Computed values

When cyanospinel K2ZnC4N4 is calculated with r2SCAN, the heat of formation is -0.2 eV per atom. Measurements on it find a formation enthalpy of -100 kJ/mol (298 K).
When a nanosheet of δ-GaSe (layer count 1) is calculated with LDA (remark: doubtful: it includes the strain energy of another functional's geometry), the heat of formation is -0.5 eV per atom.
When CoSr2O3F in I4mm is calculated with r2SCAN+rVV10, the heat of formation is -2.7 eV per atom.
We ran PBE on FeMoP in P-62m and found that its heat of formation is -0.6 eV per atom.
When CoSr2O3Cl in P4/nmm is calculated with r2SCAN, the heat of formation is -2.4 eV per atom.
We ran r2SCAN+rVV10 on Be2I3Br in P2221 and found that its heat of formation is -0.8 eV per atom.
When NbF5 in C2/c is calculated with r2SCAN, the heat of formation is -3.3 eV per atom. Experimentally, NbF5 (C2/m) has a formation enthalpy of -1814 kJ/mol (at 298 K, by fluorine combustion calorimetry).
When kappa-CoRe4Hf9 is calculated with r2SCAN, the heat of formation is -0.3 eV per atom.
We ran PBEsol on AuYLa in Pnma and found that its heat of formation is -0.6 eV per atom.
When CuRuLa2H2 in R3m is calculated with r2SCAN, the heat of formation is -0.3 eV per atom.
We ran r2SCAN on NaLiHgS2 in P3m1 and found that its heat of formation is -1.0 eV per atom.
When AlSn2TaO6 in R3 is calculated with HSE06, the heat of formation is -2.3 eV per atom.
When AsBrCl4 in F-43m is calculated with rev-vdW-DF2, the heat of formation is -0.3 eV per atom.
When CuAsCl in R-3m is calculated with r2SCAN, the heat of formation is -0.4 eV per atom.
When Nowotny–Juza ZnLiP is calculated with r2SCAN, the heat of formation is -0.7 eV per atom.
We ran r2SCAN on Cd4NaP3 in R-3m and found that its heat of formation is -0.3 eV per atom.
When Mg4As2Te in R-3m is calculated with r2SCAN+rVV10, the heat of formation is -0.8 eV per atom.
We ran r2SCAN on ThLiCsSe3 in Cmcm and found that its heat of formation is -1.8 eV per atom.
We ran PET-OMAD-S (machine-learned potential) on AlB2-type MgB2 and found that its heat of formation is -0.1 eV per atom. Experiment gives it a formation enthalpy of -55.66 kJ/mol (calorimetry).
When α-GeTe is calculated with SevenNet-l3i5 (machine-learned potential), the heat of formation is -0.1 eV per atom. Measurements on it find a formation enthalpy of -7.8 kcal/mol (298 K).
When LiPt2Cu in P2/m is calculated with r2SCAN, the heat of formation is -0.4 eV per atom.
When Ir4NdB4 in P42/n is calculated with r2SCAN+rVV10, the heat of formation is -0.6 eV per atom.
We ran r2SCAN on Pt4VBa3 in I-43m and found that its heat of formation is -0.5 eV per atom.
When Ni31Ge6Si6 in P321 is calculated with r2SCAN, the heat of formation is -0.3 eV per atom.
We ran SevenNet-l3i5 (machine-learned potential) on Nb2W3 in R-3m and found that its heat of formation is -0.1 eV per atom.
When Al2PtHf6 in P-62m is calculated with r2SCAN, the heat of formation is -0.5 eV per atom.
When Al2PdRu in Fm-3m is calculated with r2SCAN, the heat of formation is -0.8 eV per atom.
We ran PBEsol on WOBr3 in Immm and found that its heat of formation is -1.0 eV per atom. When WOBr3 (phase not stated) is measured, the formation enthalpy is -527 kJ/mol (single crystal).
We ran r2SCAN on sulvanite-type Cu3VTe4 in P-43m and found that its heat of formation is -0.3 eV per atom.
We ran r2SCAN+U on CrCuF6 in P2/c and found that its heat of formation is -2.4 eV per atom.
We ran PBEsol on Mg2LaGe2 in P-3m1 and found that its heat of formation is -0.5 eV per atom.
When V2Hf in I41/amd is calculated with r2SCAN, the heat of formation is 0.0 eV per atom.